Computed values

Sr3Ir4Si4 (space group I-43m)
functional: DFT-r2SCAN
bulk modulus: 132 GPa

CuZn2AlTe4 (space group I-4)
functional: DFT-r2SCAN
bulk modulus: 53 GPa

Hf1 Ni2 P2 Y1 (space group P63/mmc, #194)
functional: DFT-r2SCAN
bulk modulus: 160 GPa

Sr2YInTe5 (space group Cmc21)
functional: r2SCAN+rVV10
bulk modulus: 35 GPa

Fe1 O6 Sr2 V1 (space group P4/mmm, #123)
functional: r2SCAN+U
bulk modulus: 166 GPa

Ga4 Mg5 Sn1 (space group P4/mmm, #123)
functional: DFT-r2SCAN
bulk modulus: 53 GPa

Fe3 Nb1 V2 (space group P4/mmm, #123)
functional: DFT-r2SCAN
bulk modulus: 131 GPa

Ni1 Si1 Te1 (space group Pca21, #29)
functional: DFT-r2SCAN
bulk modulus: 105 GPa

DyVO4 (space group I41/amd)
functional: vdW-DF2
bulk modulus: 126 GPa
observed: bulk modulus 140 GPa (from the elastic constants)

Dy5Co2B6 (space group R-3m)
functional: DFT-r2SCAN
bulk modulus: 106 GPa

Fe1 Ga3 Sc8 (space group P63mc, #186)
functional: DFT-r2SCAN
bulk modulus: 70 GPa

SrSn (space group Pnma)
functional: DFT-r2SCAN
bulk modulus: 36 GPa

C20H8I2Mn2O8S2 (space group P-1, #2)
functional: r2SCAN+rVV10
bulk modulus: 12 GPa

Ga1 S3 Sb3 Se1 Te2 (space group Cm, #8)
functional: PET-OMAD-S+D3(BJ) (machine-learned potential)
remark: doubtful: this method may have relaxed the cell to another structure than the given one
bulk modulus: 49 GPa

CaFeSi2O6 (space group C2/c)
functional: PBE0
bulk modulus: 108 GPa
observed: bulk modulus 120 GPa (hedenbergite)

CmC6 (space group Cmcm, #63)
functional: DFT-r2SCAN
bulk modulus: 140 GPa

Al1 Au1 Y4 Zn2 (space group R-3m, #166)
functional: DFT-r2SCAN
bulk modulus: 72 GPa

Al5 Hf1 Ni2 (space group I4/mmm, #139)
functional: DFT-r2SCAN
bulk modulus: 135 GPa

Au1 Ba2 Ga4 Pt3 (space group P-4m2, #115)
functional: DFT-r2SCAN
bulk modulus: 88 GPa

In5 Ir4 Pt1 (space group P4/mmm, #123)
functional: DFT-r2SCAN
bulk modulus: 191 GPa

Mg7PtGe2 (space group P3m1)
functional: DFT-r2SCAN
bulk modulus: 61 GPa

MgTa2S4 (space group Pnnm)
functional: PET-OMat-S (machine-learned potential)
bulk modulus: 93 GPa

Nb4N2SnS (space group P-6m2)
functional: PET-OMat-S (machine-learned potential)
bulk modulus: 147 GPa

Au2 La3 Zn4 (space group C2/m, #12)
functional: DFT-r2SCAN
bulk modulus: 67 GPa